Simulation summary

| compound | symmetry | system | functional | remark | result | expt. |
|---|---|---|---|---|---|---|
| GaMnSm | #129 | - | GGA-PBEsol | - | V/N 20.2 Å^3/atom | - |
| AuMg₃Rh | #63 | - | r²SCAN | - | ħω_p (intraband, unscreened) 5.76 eV; minimum principal-axis bare plasma energy ħω_p,min 4.48 eV; first (lowest) plasmon energy 10.97 eV; LSPR quality factor −ε′/ε″ (λ = 633 nm) 0.47; solar absorptivity of the opaque material 32 %; light transmittance τ_v of a 10 nm layer 32 % | - |
| AgRhS2 | R3m | - | r2SCAN shifted to the HSE06 gap | - | calculated absorption edge offset above E_g 0.21 eV; direct absorption onset at α = 10 μm⁻¹ 1.94 eV; direct absorption coefficient at 589 nm 25 per μm; ideal solar cell efficiency for a 0.5 μm thick absorber with direct absorption only 22.8 % | - |
| delafossite AgInO₂ | #166 | [1-100]–[11-20] shear strain: +1.12% | SCAN | - | calculated minimum direct band gap 1.438 eV | unstrained AgInO2 (3-layer polytype, R-3m): smallest direct gap = 3.0 eV (powder, diffuse reflectance) |
| F₂O₃Sr₄ | #12 | (010) facet, 7.2 Å thick film | GGA-PBEsol | - | calculated minimum direct band gap 2.158 eV | - |
| amorphous As₀.₀₅Se₀.₁S₀.₈₅ | - | - | r2SCAN+rVV10 | a learned potential made the glass | ρ 2.32 g/cm³ | - |
| AuCa₂Ga | #38 | - | r²SCAN | - | elastic constant C11 61.0 GPa; elastic constant C12 41.2 GPa; elastic constant C13 49.2 GPa; elastic constant C22 41.7 GPa; elastic constant C23 34.3 GPa; elastic constant C33 59.5 GPa | - |
| LiY2Ti2O5S2 | Immm | - | r²SCAN | - | n(S 3p) per atom summed over filled states 4.8; E_F-referenced center of mass of the occupied S 3p partial DOS -4.01 eV | - |
| Ag₃S₂Se₂Ta | #35 | holes | HSE06 with spin–orbit coupling | - | Seebeck coefficient at 600 K and a carrier concentration of 1e+18 cm⁻³ 642 μV/K; Seebeck coefficient at 600 K and a carrier concentration of 1e+19 cm⁻³ 446 μV/K; Seebeck coefficient at 600 K and a carrier concentration of 1e+20 cm⁻³ 264 μV/K; Seebeck coefficient at 600 K and a carrier concentration of 1e+21 cm⁻³ 115 μV/K | - |
| CaS₄Sn₂ | #40 | - | r2SCAN+rVV10 shifted to the HSE06 gap | - | n_∞ 2.80; ion-clamped dielectric constant 7.86; n(589 nm) 3.27; long-wavelength birefringence 0.209; birefringence (λ = 589 nm) 0.370; direct absorption onset at α = 1 μm⁻¹ 2.36 eV | - |
| InO₄Sb | #14 | Cl at the O position (Cl_O), 4e site (0.17, 0.17, 0.37) | HSE | - | (+/0) CTL above the VBM 2.71 eV; (+/0) CTL below the CBM 0.02 eV | - |
| Hg2CdZnSeS3 | Pmm2 | - | r2SCAN+rVV10 | - | mass density 6.38 g/cm³; energy above the convex hull of competing phases 41 meV atom⁻¹; atomization energy per atom 2.58 eV/atom | - |
| Cu₃La₂Ni₂ | #12 | - | r²SCAN | - | absorption cross section per unit volume of a small sphere in water from 400 to 700 nm 17 μm²/μm³; absorption cross section per unit volume of a small sphere in water from 700 to 1350 nm 4.7 μm²/μm³ | - |
| BaCu₂Ir | #166 | - | DFT-LDA | doubtful: it includes the strain energy of another functional's geometry | heat of formation 0.03 eV/atom | - |
| AgVP2Se6 | P1 | - | r2SCAN+rVV10 | - | E_VBM − E_VBM(opposite spin) 0.14 eV; E_CBM(opposite spin) − E_CBM 1.01 eV | - |
| CaHMgSb | #129 | using the CaMgBiH cell parameters | LDA+SOC | - | lowest Γ-point phonon frequency excluding acoustic modes (imaginary reported as negative) 87.29 cm-1 | - |
| Mo₃O₁₂Y₂ | #113 | - | r²SCAN | - | ab-plane hole mass 31 m0 | - |
| Al₃NP₂ | #115 | under uniaxial strain of -1.5% in the [001] direction | r2SCANh | - | calculated energy gap 1.37 eV | - |
| AgOY | #64 | - | r²SCAN | - | bulk resistivity times mean free path along the axis where the product is largest 59.0 ×10⁻¹⁶ Ω m² | - |
| CaBe2Ge2-type Co₂P₂U | - | - | GGA-PBEsol | - | polycrystalline shear modulus in the Voigt-Reuss-Hill approximation 93.13 GPa; E_Hill 244.2 GPa; second-order elastic constant C11 333.5 GPa; second-order elastic constant C12 134.2 GPa; second-order elastic constant C13 167.7 GPa; second-order elastic constant C33 335.3 GPa | - |
| HfSSe on WSTe | - | - | r2SCAN+rVV10 with HSE06 band edges | unreliable, as it has next to no gap; this method failed a lab check: barrier for holes | valence band lineup (WSTe measured from HfSSe) 1.250 eV | - |
| BeH₂O₂ | #19 | - | r²SCAN | - | electron–LO-phonon coupling constant α_e 1.67; conduction-band polaron binding energy 191 meV; electron polaron effective mass 0.74 m0; hole Fröhlich parameter α_h 4.51; mean LO phonon frequency ω_LO 112 meV | - |
| Bi₂CaHfO₆ | #146 | - | r²SCAN | - | lowest Γ-point phonon frequency excluding acoustic modes (imaginary reported as negative) 72.06 cm-1 | - |
| Al₂InP₃ | #36 | - | HSE | - | heat of formation -0.60 eV/atom | - |
| AsAu₂Ca₂P | #187 | - | r²SCAN | - | solar absorptivity of the opaque material 58 %; light transmittance τ_v of a 10 nm layer 23 %; energy width ΔE of the hyperbolic window 0.00 eV; average interband ε₂ between 800 and 2500 nm 8.7 | - |
| BiSiTe₃ | #148 | - | r2SCAN+rVV10 | - | V/N 33.6 Å^3/atom | - |
| FI₃Rb₂V | #71 | using the K₂VI₃F cell parameters | HSE | - | lowest Γ-point phonon frequency excluding acoustic modes (imaginary reported as negative) 30.79 cm-1 | - |
| Np₂Rb₃S₆Y | #12 | - | r2SCAN+rVV10 | - | m_h* (∥ a) 0.94 m0; b-axis hole effective mass 0.96 m0; hole effective mass perpendicular to the ab plane 15 m0 | - |
| NbRhRuSc | #216 | - | GGA-PBEsol | - | electronic DOS in a window of about ±0.4 eV centered on the Fermi energy 0.791 states/eV per atom | - |
| Cd₃Cl₃P | #164 | (0001) facet, atoms: as cut, against: water | r2SCAN+rVV10 | from the mean of two faces 1.1 eV apart | surface ionization energy (IE) calculated with a semilocal XC functional 7.08 eV; surface electron affinity (semilocal DFT) 4.72 eV | - |
| Co2Pt | C2/m | (100) surface, 7.7 Å film | PET-OMat-S (machine-learned potential) | - | surface energy per unit area 2.18 J/m² | - |
| KNaSO4 | P-3m1 | holes | HSE06 with spin–orbit coupling | The holes are so heavy that they may hop rather than move in bands, which the calculation assumes | maximum power factor divided by relaxation time at 300 K 21 ×10¹⁰ W/(m K² s); maximum power factor divided by relaxation time at 600 K 23 ×10¹⁰ W/(m K² s); maximum power factor divided by relaxation time at 900 K 22 ×10¹⁰ W/(m K² s) | - |